With PBEsol+DMFT at 600 K with a fixed double counting, paramagnetic, we obtain for MnCoSi2 [P21] (double counting: fixed, kelvin: 600) a paramagnet's gap by DMFT of 0.0 eV, a mass enhancement by DMFT of 1.6, an electronic heat capacity coefficient γ by DMFT, per formula unit of 11.0 mJ/(mol K²), a paramagnet's largest lasting local moment along one axis by DMFT of 0.6 μB and a largest instantaneous local moment along one axis by DMFT of 1.92 μB.
With DFT-PBEsol, we obtain for the (0 1 0) facet of alumotantite (aluminum tantalate) (11.3 Å thick film) a surface electron affinity of 3.76 eV.
Calculations on W3Ti2 [I4/mmm] with AM05 yield a density of states within about 0.2 eV of the Fermi level of 1.157 states/eV per atom.
Calculations on cesium auride (CsAu) [Pm-3m] ((110) biaxial strain, ε = +2.4%) with HSE06@PBE yield a computed smallest direct gap of 1.535 eV.
With DFT-r2SCAN, we obtain for LuRuH3 [Pm-3m] a density of 10.05 g/cm³, an energy above competing phases of 96 meV/atom, a cohesive energy of 3.98 eV/atom and a states at Fermi level of 0.30 per eV per atom.
Calculations on Cs3GaTe3 [P-62m] with r²SCAN+rVV10 yield an energy above competing phases of 31 meV/atom.
With DFT-HSE06, we obtain for the lithium bismuth selenide LiBiSe₂ [Fdd2] a computed band gap of 0.96 eV.
With DFT-PBE, we obtain for the cesium sodium indium fluoride Cs₂NaInF₆ [Fm-3m] a density of 4.60 g/cm³, an energy above competing phases of -42 meV/atom and a cohesive energy of 3.92 eV/atom. When it is measured, the density is 4.87 g/cm³ (K2NaCrF6 type, X-ray density).
With DFT-PBEsol, we obtain for intermetallic HfNbMo₄ [P4/mmm] a resistivity at 300 K of a square wire 8 nm wide of 13.9 μΩ cm.
With DFT-PBEsol, we obtain for c-boron phosphide a Poisson's ratio (Hill average) of 0.135, a longitudinal speed of sound in a polycrystal of 11.35 km/s, a transverse speed of sound in a polycrystal of 7.371 km/s and an elastic Debye temperature of 1065 K. In experiments on it, the Poisson's ratio is 0.19 and the Debye temperature is 985 K.
Calculations on the sodium lithium tungsten oxide Na₃LiW₂O₈ [P1] (gap: G0W0) with G0W0 from r²SCAN yield a computed least direct gap by G0W0, before the exciton of 6.32 eV.
With DFT-r2SCAN, we obtain for intermetallic KSn₂ [Imma] a volume of 32.8 Å³ per atom.
With DFT-r2SCAN, we obtain for Al₃Li₂O₄N [R-3m] an energy of formation of -2.66 eV per atom.
With vdW-DF-C09, we obtain for the strontium indium tantalum oxide Sr₂InTaO₆ [I4/m] a computed smallest direct gap of 4.144 eV. In experiments on Sr2InTaO6 (P21/c), the band gap is 3.84 eV (powder, diffuse reflectance).
Calculations on the lanthanum rhodium phosphide LaRhP [I4₁md] with DFT-r2SCAN yield a volume of 20.6 Å³ per atom.
With DFT-PBEsol, we obtain for the hafnium niobium carbide HfNbC₂ [P4/mmm] (with the lattice vectors of TaNbC₂) a resistivity from phonons at 300 K (in the basal plane) of 16.05 μΩ cm, a resistivity from phonons at 300 K (along c) of 11.50 μΩ cm, an electron-phonon coupling constant λ of 0.526 and an electrons' mean free path at 300 K of 7.448 nm.
Calculations on ZrCO₄ [I4₁/amd] with PET-OMAD-S (machine-learned potential) yield a volume of 9.3 Å³ per atom.
With an independent-particle absorption spectrum (r²SCAN, shifted to HSE06's gap), we obtain for the lutetium gallium fluoride LuGaF₆ [R-3] (gap: HSE06, wavelength: 589, thickness: 500) a computed height of the onset of absorption above the band gap of 0.14 eV, a spread of the onset of absorption between polarisations of 0.01 eV, an absorption coefficient at 589 nm of 0.00 per μm, a limiting solar efficiency of a film 500 nm thick of 0.0 %, a refractive index at 589 nm of 1.43 and a birefringence at 589 nm of 0.001.
With DFT-r2SCAN, we obtain for intermetallic MoNiAl₂ [Fm-3m] an energy of formation of -0.23 eV per atom.
With r²SCAN+D3, we obtain for rock-salt europium telluride [Fm-3m] a density of 6.73 g/cm³, an energy above competing phases of -514 meV/atom and a states at Fermi level of 0.18 per eV per atom. Experiment gives it a density of 6.45 g/cm³ (rock salt).
Calculations on the lithium magnesium aluminum oxide LiMgAlO₃ [C2/m] with DFT-r2SCAN yield a net moment of 0.00 μB per atom.
With PBEsol with the coupling to phonons, we obtain for Ca3Rh4Sn4 [I-43m] a Sommerfeld coefficient γ of 14.36 mJ/(mol K²).
Calculations on Cu₃TeSe₃Cl [R3m] with DFT-HSE06 yield a computed least direct gap of 1.69 eV.
With DFT-r2SCAN, we obtain for hcp lutetium (remark: without LO-TO splitting) a top optical phonon of 128 cm⁻¹.